DFT results

We ran HSE06+SOC on the In0.375Ga0.625P0.375Sb0.625/InP1−xSbx (x = 0.0625) heterojunction on a (001) InP0.9375Sb0.0625 substrate and found that its valence band offset Ev(In0.375Ga0.625P0.375Sb0.625) − Ev(InP0.9375Sb0.0625) is 0.718 eV and its computed Eg(InP0.9375Sb0.0625) is 1.112 eV.
When NaLiTb2Se4 in Imma is calculated with DFT-HSE06 (remark: 4f levels left out), the computed energy gap is 2.40 eV.
In the lab, Ba3UO6 (phase not stated) shows a formation enthalpy of -3210.4 kJ/mol (298.15 K, solution calorimetry). When Ba3UO6 in P21/c is calculated with DFT-r2SCAN, the E_form is -3.29 eV atom⁻¹.
When the (1 2 1) face of YCrS3 in Pnma (terminated by 3 S, with S beneath) is calculated with DFT-r2SCAN, the sphere-integrated magnetisation of the outermost chromium atoms is 2.67 μ_B.
We ran DFT-r2SCAN on Ba4Mg3Ag in P4/mmm and found that its real relative permittivity (n² − k²) at 633 nm is 1.5 and its ε″(633 nm) is 11.
We ran r2SCAN+U on MgCr3O9 in Cc and found that its E_hull is 113 meV atom⁻¹ and its mass density is 2.71 g cm⁻³.
Measurements on LiGaS2 (orthorhombic Pna21) find a band gap of 4.15 eV (single crystal, optical absorption). We ran MVS on lithium gallium sulfide in I-42d and found that its computed smallest direct gap is 4.193 eV.
We ran DFT-r2SCAN on Sc12Ni6Al in Im-3 and found that its mass density is 4.22 g cm⁻³, its E_hull (compound itself excluded from the hull) is 22 meV atom⁻¹, its E_coh is 4.55 eV atom⁻¹ and its DOS at EF is 0.94 per eV per atom.
We ran DFT-HSE06 on MgRh2NiC in P4/mmm (-2.4% (110) biaxial strain, out-of-plane dimension fixed) and found that its computed energy gap is 0.00 eV.
We ran DFT-r2SCAN on Li5TaO5 in C2/c (300 K) and found that its frequency below which phonons contribute 50% of κL in 100 nm grains is 72 1/cm and its frequency below which phonons contribute 90% of κL in 100 nm grains is 270 1/cm.
We ran DFT-r2SCAN on Sr2Ag5Ga2 in P4/mmm and found that its electric field gradient (EFG) Vzz at gallium nuclei is 3.87 ×10²¹ V/m², its (Vxx − Vyy)/Vzz at the Ga site is 0.00, its Ga NQCC (absolute value) is 16.0 MHz and its highest ν_NQR(Ga) is 8.01 MHz.
When LiTlI4 in I-4 is calculated with r2SCAN+rVV10, the E_form is -0.66 eV atom⁻¹.
When positive charge carriers (holes) in SrCd2Sb2 in P-3m1 is calculated with HSE06+SOC, the (PF/τ)_max (300 K) is 4.6 ×10¹⁰ W/(m K² s), the (PF/τ)_max (600 K) is 12 ×10¹⁰ W/(m K² s) and the (PF/τ)_max (900 K) is 22 ×10¹⁰ W/(m K² s).
We ran DFT-r2SCAN on gold in R-3m and found that its ⟨V_Bader⟩(Au) is 17.6 Å³.
When NaSrCd2F8 in Pmmm is calculated with DFT-r2SCAN, the electric field gradient (EFG) Vzz at sodium nuclei is -0.45 ×10²¹ V/m², the (Vxx − Vyy)/Vzz at the Na site is 0.28, the Na NQCC (absolute value) is 1.13 MHz, the highest ν_NQR(Na) is 0.572 MHz, the electric field gradient (EFG) Vzz at strontium nuclei is -3.72 ×10²¹ V/m² and the (Vxx − Vyy)/Vzz at the Sr site is 0.28.
We ran HSE06+SOC on holes in GeP2S6 in R3 and found that its (PF/τ)_max (300 K) is 36 ×10¹⁰ W/(m K² s), its (PF/τ)_max (600 K) is 54 ×10¹⁰ W/(m K² s) and its (PF/τ)_max (900 K) is 59 ×10¹⁰ W/(m K² s).